Simulation summary

| Formula | Space group | Case | Theory | Result | measured |
|---|---|---|---|---|---|
| La8 Pt2 S3 Se2 Te1 | C2/m | -0.75% equibiaxial strain in (100) | r²SCAN | a 15.00 angstrom; b 8.406 angstrom; c-axis length 8.574 angstrom; density 7.017 g/cm3; mean distance to the closest neighbouring atom 2.948 angstrom; smallest first-neighbour distance of selenium 3.002 angstrom | - |
| Au1 Hf1 N1 | R3̄m | Au-site Ag, substitution level 1/8 | r²SCAN | a 3.539 angstrom; c-axis length 27.14 angstrom; ⟨dNN⟩ (dopant site, 15-fold coordination) 3.298 angstrom; relative change in volume per atom 0.191 % | - |
| Ag1 Al1 Cu1 Pt1 | Pmmm | -1.6% equibiaxial strain in (001) | r²SCAN | a 3.497 angstrom; b 3.836 angstrom; c-axis length 4.230 angstrom; density 11.52 g/cm3; mean distance to the closest neighbouring atom 2.595 angstrom; smallest first-neighbour distance of silver 2.595 angstrom | - |
| Au2 Hg1 Sc1 Si2 | P6̄m2 | +1.5% equibiaxial strain in (0001) | r²SCAN | a 4.291 angstrom; c-axis length 7.055 angstrom; density 10.27 g/cm3; mean distance to the closest neighbouring atom 2.657 angstrom; smallest first-neighbour distance of silicon 2.539 angstrom; first-shell Si bond distance (max.) 2.790 angstrom | - |
| Ga1 Mg4 Sn5 | P4/mmm | +2% uniaxial strain parallel to [110] | r²SCAN | a 3.346 angstrom; c-axis length 20.95 angstrom; density 5.387 g/cm3; mean distance to the closest neighbouring atom 3.127 angstrom; smallest first-neighbour distance of gallium 3.125 angstrom; first-shell Ga bond distance (max.) 3.346 angstrom | - |
| La2 Pt3 Zn2 | P2₁/m | Zn-site Ga, substitution level 1/8 | r²SCAN | a 4.124 angstrom; b 7.498 angstrom; c-axis length 9.745 angstrom; ⟨dNN⟩ (dopant site, 10-fold coordination) 2.911 angstrom; relative change in volume per atom 0.177 % | - |
| NaH3Se2O6 | P21/c | - | SCAN | a 5.777 angstrom; b 4.785 angstrom; c-axis length 11.556 angstrom; lattice parameter β 118.42 deg | - |
| As1 B3 P1 Sb1 | P3m1 | pressure: 8 GPa | r²SCAN | a 3.379 angstrom; c-axis length 8.316 angstrom; density 5.253 g/cm3; mean distance to the closest neighbouring atom 2.013 angstrom; smallest first-neighbour distance of boron 1.896 angstrom; first-shell B bond distance (max.) 2.238 angstrom | - |
| Cu1 La1 O1 S1 | P4/nmm | - | r²SCAN | a 3.989 angstrom; c-axis length 8.545 angstrom | a = 3.996, c = 8.517 Å (powder, X-ray diffraction) |
| O4 Sn1 Zn2 | Cmmm | O-site S (3-fold site), substitution level 1/16 | r²SCAN | a 5.723 angstrom; b 9.101 angstrom; c-axis length 3.250 angstrom; ⟨dNN⟩ (dopant site, 3-fold coordination) 2.243 angstrom; relative change in volume per atom 2.810 % | - |
| BaSnS2 | Pm | - | r²SCAN | a 4.406 angstrom; b 4.361 angstrom; c-axis length 6.133 angstrom; density 4.671 g/cm3; mean distance to the closest neighbouring atom 2.695 angstrom; conventional unit-cell parameter β 105.0 deg | BaSnS2 (monoclinic, P21/c): density = 4.6298 g/cm³ (X-ray density) |
| Ag3 Cr1 O4 Rb2 | Ibam | - | PBE+U | a 5.784 angstrom; b 11.51 angstrom; c-axis length 12.42 angstrom | - |